| formula | unit cell volume, experimental |
|---|---|
| Dy3Se4O12F (P63mc, Z = 2, diffraction) | 638 Å³, or 15.95 Å³ per atom |